Calculated properties

## Ca2CrO4 (#33)
r2SCAN+U shifted to the HSE06 gap results
real part of the refractive index for E ∥ a at 589 nm: 1.99
refractive index at 589 nm for light polarized along b: 1.99
n_c(589 nm): 2.01

## TaCuZn (#107)
r²SCAN results
remark: metallic, and in good metals electrons carry most of the heat
ratio of bulk modulus to shear modulus: 2.22
longitudinal sound velocity: 4.70 km s⁻¹
transverse wave speed c_T: 2.49 km s⁻¹
Debye-averaged speed of sound: 2.79 km s⁻¹
T_D: 342 K
theoretical minimum κ_L: 0.91 W m⁻¹ K⁻¹

## bixbyite Y2O3, Ag diffusing interstitially, q = +1
r²SCAN results
remark: this method missed its lab check
3D migration barrier: 0.47 eV

## Cu2CdSiSe4 (I-42m)
r²SCAN results
formation enthalpy: -0.47 eV/atom

## BaMg2Al2N4 (#8)
r²SCAN results
remark: signs depend on the cell's orientation
SHG coefficient d12: 7.50 pm/V
SHG coefficient d11: -4.89 pm/V
SHG coefficient d33: -4.59 pm/V
SHG coefficient d13: -2.86 pm/V
SHG coefficient d31: -2.60 pm/V
SHG coefficient d32: -0.38 pm/V

## ordered Ga0.6Al0.4P0.8Sb0.2 (#160)
LAK results
mean atomic volume: 22.6 Å3/atom

## C9H4FeN2O4 (#14)
r2SCAN+rVV10 results
average Bader charge of Fe: 1.48 e
average Bader charge of C: 0.59 e
average Bader charge of O: -1.27 e
average Bader charge of N: -1.34 e
average Bader charge of H: 0.24 e

## Ba2PoO4 (I4/mmm)
r²SCAN results
formation enthalpy: -2.19 eV/atom

## B in place of Si at the interface of NiSi2(111) on Si(111), type B, 1.95×10¹⁴ per cm²
HSE06 results
remark: the Fermi level reaches a band edge; a lone dopant may differ; an idealized interface; the same calculation in r2SCAN failed its lab check
change in the conduction-band Schottky barrier with dopant segregation (doped − undoped): 0.27 eV

## RbCdCl3 (#62), Cl self-interstitial, under the most favorable growth conditions for the defect
r2SCAN+rVV10 with HSE06 band edges results
energy of defect formation with the Fermi level at the gap centre: 2.13 eV

## AgPbAsTe3 (P21/m)
r2SCAN+rVV10 results
hull distance: 44 meV atom⁻¹
atomization energy per atom: 2.95 eV/atom
ρ: 7.46 g/cm³
ΔH_f (incl. SOC): -0.114 eV/atom

## ScPd7Ge2, (100)-oriented film, thickness ≈ 8 Å, indices referred to the ordered cell, Cu substituted for the outermost Pd
PBEsol results
mean NN distance: 2.489 angstrom
distance between the outermost atomic planes: 6.773 angstrom

## VSn2PtSe8 (P3m1), +1.6% uniaxial strain along [0001]
rVV10 results
computed VBM–CBM gap: 0.00 eV

## C17H19IN2O (P-1)
r2SCAN+rVV10 shifted to the HSE06 gap results
refractive index at 589 nm at 47° to the c axis: 1.69
index of refraction at 13° to the a-axis for a wavelength of 589 nm: 1.95
refractive index at 589 nm for light polarized at 40° to b: 2.37

## Ca3P4 (#43), temperature: 600 K
r²SCAN results
ω at 50% κ_ph accumulation (100 nm grains): 70 1/cm
ω at 90% κ_ph accumulation (100 nm grains): 144 1/cm

## corundum-type Ga2O3
r²SCAN results
static ε_r: 14.1
experiment: Ga2O3 (alpha, corundum, R-3c): static permittivity 12.14 (film, in the basal plane, 300 K, infrared ellipsometry with LST relation)

## P63/mcm Zr5Si3(0001) on I4/mcm TlInSe2(100)
r2SCAN+rVV10 results
minimum distance across the interface d_min: 2.58 angstrom
interface dipole: -1.91 eV

## La2Ag3Al4Sn (#115)
r²SCAN results
imaginary dielectric function ε_2 (interband only) at 0.5 eV: 45
imaginary dielectric function ε_2 (interband only) at 0.75 eV: 30
imaginary dielectric function ε_2 (interband only) at 1 eV: 22
imaginary dielectric function ε_2 (interband only) at 1.25 eV: 20
imaginary dielectric function ε_2 (interband only) at 1.5 eV: 22
imaginary dielectric function ε_2 (interband only) at 2 eV: 21

## GaP, O on the P site next to O on the P site
HSE06 results
remark: the host may rearrange around O_P–O_P(0)
pairing energy for E_F = E_v + E_g/2 (isolated defects minus complex): 0.99 eV
pairing energy for neutral defects (isolated defects minus complex): 1.52 eV

## BaMgP2O7 (#14)
HSE06 results
computed VBM–CBM gap: 7.29 eV

## Ca6ZrO8 (#225)
HSE06 results
computed minimum direct band gap: 5.76 eV

## 8H-SiC (P63mc), +1.8% shear strain between [11-20] and [1-100]
TM results
median energy of optical excitations: 7.346 eV

## Mg2TiGeO6 (#12)
r²SCAN results
remark: doubtful
effective mass of electrons: 1.29 m₀

## Ti6PdAu (#200)
PBEsol results
mean atomic volume: 15.8 Å3/atom